{"formula": "2H-BaNiO3", "sg": "P63/mmc", "xc": "the RPA on the volume (on r²SCAN's orbitals)", "RPA equilibrium volume [Å^3/atom]": 13.21, "lab value": "volume 13.20 Å³/atom (diffraction)"}
{"formula": "lithium niobite (LiNbO₂)", "sg": "#194", "xc": "the RPA on the volume (on r²SCAN's orbitals)", "RPA equilibrium volume [Å^3/atom]": 9.50, "lab value": "volume 9.66 Å³/atom (diffraction)"}
{"formula": "BaYAuSe3", "sg": "Cmcm", "xc": "the RPA on the volume (on r²SCAN's orbitals)", "RPA equilibrium volume [Å^3/atom]": 26.42}